Simulation summary

* tetragonal manganese(IV) oxide [P4_2/m]: r2SCAN+U (remark: without LO-TO splitting) top zone-centre optical mode 800 cm-1 [expt.: MnO2 (lambda, delithiated spinel, Fd-3m): highest zone-centre phonon 640 cm⁻¹ (powder, ex situ Raman mapping)]
* orthorhombic CTaZr2 [Cmmm]: PET-OMat-S (machine-learned potential) (remark: without LO-TO splitting) top zone-centre optical mode 641 cm-1
* tetragonal Cu5Pt4 [I4/mmm]: MEAM (force field) (remark: without LO-TO splitting) top zone-centre optical mode 188 cm-1
* orthorhombic C2NNbTi2 [Amm2]: PET-OMat-S (machine-learned potential) (remark: without LO-TO splitting) top zone-centre optical mode 577 cm-1
* trigonal ordered Hf0.8Zr0.2S1.8Te0.2 [P3m1], uniaxial [11-20] strain of -1.5%: rVV10 (remark: without LO-TO splitting) top zone-centre optical mode 334 cm-1
* α-germanium(II) sulfide, [010]–[100] shear strain: +3%: optB88-vdW (remark: without LO-TO splitting) top zone-centre optical mode 312 cm-1
* tetragonal BCLa4Ni2Zn2 [I4/mmm]: MACE-MPA-0 (machine-learned potential) (remark: without LO-TO splitting) top zone-centre optical mode 714 cm-1
* rhombohedral As3MoTaW [R3]: PET-OMat-S (machine-learned potential) (remark: without LO-TO splitting) top zone-centre optical mode 265 cm-1
* scheelite-type barium tungsten oxide, -3% biaxial strain parallel to (001): DFT-r2SCAN (remark: without LO-TO splitting) top zone-centre optical mode 950 cm-1 [expt.: unstrained BaWO4 (scheelite, tetragonal, I41/a): highest zone-centre phonon 924 cm⁻¹ (powder, Raman)]
* tetragonal CdNa2SnTe4 [I-4]: MACE-MPA-0 (machine-learned potential) (remark: without LO-TO splitting) top zone-centre optical mode 170 cm-1
* orthorhombic CuLa3O2S3 [Pnma]: DFT-r2SCAN (remark: without LO-TO splitting) top zone-centre optical mode 491 cm-1
* AuCd-type NbPt, uniaxial [001] strain of +1.6%: optB86b-vdW (remark: without LO-TO splitting) top zone-centre optical mode 209 cm-1
* trigonal GeIrNiO6 [P-31c]: r2SCAN+U (remark: without LO-TO splitting) top zone-centre optical mode 714 cm-1
* tetragonal NbNi2Zn3 [P4/mmm]: DFT-PBEsol (remark: without LO-TO splitting) top zone-centre optical mode 253 cm-1
* cubic InNiPdSc [F-43m]: DFT (LDA) (remark: without LO-TO splitting) top zone-centre optical mode 233 cm-1
* tetragonal CuHgInS4Si [I-4]: DFT-r2SCAN (remark: without LO-TO splitting) top zone-centre optical mode 504 cm-1
* CaSiF6 [R-3]: PET-MAD-S 1.6 (machine-learned potential) (remark: without LO-TO splitting) top zone-centre optical mode 706 cm-1
* trigonal BaIrO6Rh [P312], uniaxial [0001] strain of +1%: DFT-r2SCAN (remark: without LO-TO splitting) top zone-centre optical mode 692 cm-1
* SrCuScTeSe2 [Cmcm]: r2SCAN+rVV10 (remark: without LO-TO splitting) top zone-centre optical mode 248 cm-1
* trigonal Ga2N6ScY3 [P3m1]: DFT-HSE06 (remark: without LO-TO splitting) top zone-centre optical mode 702 cm-1
* orthorhombic AgBrCO [Pmn2_1]: PET-OMAD-S+D3(BJ) (machine-learned potential) (remark: without LO-TO splitting) top zone-centre optical mode 2113 cm-1
* rhombohedral N2O2Pt [R-3m], under 3 GPa: rev-vdW-DF2 (remark: without LO-TO splitting) top zone-centre optical mode 2345 cm-1
* scheelite-type barium molybdate(VI): PET-OMat, harmonic, on a structure that the potential relaxed and DFT didn't (remark: without LO-TO splitting) top zone-centre optical mode 823 cm-1 [expt.: highest zone-centre phonon 892 cm⁻¹ (spontaneous Raman)]
* tetragonal carbon bisulfide [P4_2/mnm]: rVV10 (remark: without LO-TO splitting) top zone-centre optical mode 1477 cm-1 [expt.: CS2 (Cmce): highest zone-centre phonon 1530 cm⁻¹ (ATR infrared)]
* monoclinic BF5Mn [C2/c]: r2SCAN+U (remark: without LO-TO splitting) top zone-centre optical mode 1089 cm-1
* trigonal Ir3Ni2Pt [P3m1]: SevenNet-l3i5 (machine-learned potential) (remark: without LO-TO splitting) top zone-centre optical mode 271 cm-1
* Na2BaPtO4 [I-4m2]: MACE-MPA-0 (machine-learned potential) (remark: without LO-TO splitting) top zone-centre optical mode 607 cm-1
* trigonal In3Pd2 [P-3m1], uniaxial [11-20] strain of -2%: HISS (remark: doubtful: differences from other cells or methods may come from unequal k-meshes, smearings or other settings; without LO-TO splitting) top zone-centre optical mode 188 cm-1
* SiO2 [P6322], +2.4% uniaxial strain along [0001], other dimensions held: DFT-r2SCAN (remark: without LO-TO splitting) top zone-centre optical mode 1206 cm-1 [expt.: unstrained SiO2 (P42/mnm): highest zone-centre phonon 966.2 cm⁻¹ (Raman)]
* PbP2Te4 [R-3m], on the lattice of PbAs2Te4: rVV10 (remark: without LO-TO splitting) top zone-centre optical mode 225 cm-1
* rhombohedral ordered Cd0.2Zn0.8Se0.2Te0.8 [R3m]: Stillinger-Weber (force field) (remark: without LO-TO splitting) top zone-centre optical mode 299 cm-1
* tetragonal B2S2Se [I4_1md]: DFT-r2SCAN (remark: without LO-TO splitting) top zone-centre optical mode 822 cm-1